Calculated properties

When B2 NiGa is calculated with DFT-PBE (remark: without LO-TO splitting), the maximum zone-center phonon frequency (no LO-TO splitting) is 198 cm-1. We ran DFT-PBE on the (100) surface of Ca5Au4 (P21/c) and found that its work function is 3.27 eV. When hcp Re (at 7.5 GPa) is calculated with PET-MAD-S 1.6 (machine-learned potential), the volume is 14.3 Å³ per atom. In the lab, Re (P63/mmc) at ambient pressure shows a volume of 14.71 Å³/atom (diffraction). We ran optB86b-vdW on NbSeS₂ (P2₁/m) and found that its layer exfoliation energy is 27.9 meV/Å^2. We ran r2SCAN+rVV10 on Rb₄Cu₄Br₁₁ (P4/mmm) and found that its density is 4.60 g/cm3, its energy relative to competing phases is 3 meV atom⁻¹, its cohesive energy is 2.99 eV per atom and its N(E_F) is 0.20 per eV per atom. We ran DFT (r2SCAN) on BaLaCuS₃ (Pnma) and found that its density is 5.07 g/cm3, its energy relative to competing phases is -52 meV atom⁻¹ and its cohesive energy is 5.12 eV per atom. When Pb2PtI6 (P21/c) is calculated with r2SCAN+rVV10, the density is 7.03 g/cm3, the energy relative to competing phases is 36 meV atom⁻¹ and the cohesive energy is 2.85 eV per atom. When Rb3CuTiSe4 (P2/c) (temperature: 200) is calculated with Boltzmann equation in PET-OMAD, on a structure that the potential relaxed and DFT didn't, the average lattice thermal conductivity at 200 K from the Boltzmann transport equation with a machine-learned potential is 0.30 W/m·K, the lattice thermal conductivity (LTC) along the highest-LTC direction, MLFF-based BTE, 200 K is 0.44 W/m·K, the smallest principal value of the MLIP-based BTE lattice thermal conductivity tensor at 200 K is 0.19 W/m·K, the anisotropy factor κ_lat(max)/κ_lat(min) at T = 200 K from the BTE with MLIP force constants is 2.38, the direction-averaged LTC in the isotopically pure limit at 200 K (MLP-based phonon BTE) is 0.30 W/m·K and the MLIP-predicted mean relative line width of the phonon modes at 200 K from the Peierls-Boltzmann equation is 6.4 %. We ran r2SCAN+rVV10 on LaY₂IrI₃ (P2₁/m) and found that its density is 6.39 g/cm3, its energy relative to competing phases is 5 meV atom⁻¹, its cohesive energy is 4.90 eV per atom and its N(E_F) is 0.52 per eV per atom. When LiRu₂Sb (Fm3̄m) (element: Sb) is calculated with PBEsol, harmonic, the lowest Γ-point optical phonon frequency (PBEsol, negative if imaginary) is 165 cm-1, the GGA-PBEsol frequency of the top Gamma-point phonon excluding the LO shift is 431 cm-1, the lowest cell-doubling zone-boundary phonon frequency from PBEsol (imaginary frequencies given as negative) is 61 cm-1, the PBEsol minimum phonon frequency ω_min (negative if imaginary, otherwise set to 0) is 0 cm-1, the maximum lattice vibrational frequency at the PBEsol level is 431 cm-1 and the average phonon wavenumber in GGA-PBEsol is 225 cm-1. We ran DFT (r2SCAN) on CuBS2 (I-42d) and found that its high-frequency dielectric constant ε_∞ (r2SCAN) is 7.79. When Mn2PdF6 (P42/mnm) is calculated with r2SCAN+U, the max. atomic moment is 4.22 Bohr magnetons, the J_s is 0.00 T and the min(E_non-FM) − E_FM is -63 meV per magnetic atom. We ran GW (G0W0@PBE) on zinc-blende BP (F4̄3m) (at 20 GPa) and found that its theoretical direct band gap is 4.420 eV. Experimentally, BP (F-43m) has a smallest direct gap of 4.25 eV (film, photo- and electroreflectance). We ran HSE06+D3 on AlSiS (R3̄m) and found that its magnetic moment is 0.00 Bohr magnetons per atom. We ran DFT (r2SCAN) on VFeRh (I4mm) and found that its volume is 13.2 Å³ per atom. When CrMoN₂ (P6₃/mmc) is calculated with DFT-PBEsol, the cell parameter a is 2.741 angstrom, the lattice parameter c is 10.85 angstrom, the density is 8.279 g/cm3, the mean NN distance is 2.050 angstrom and the Cr–neighbour distance averaged over the 6 closest atoms is 2.014 angstrom.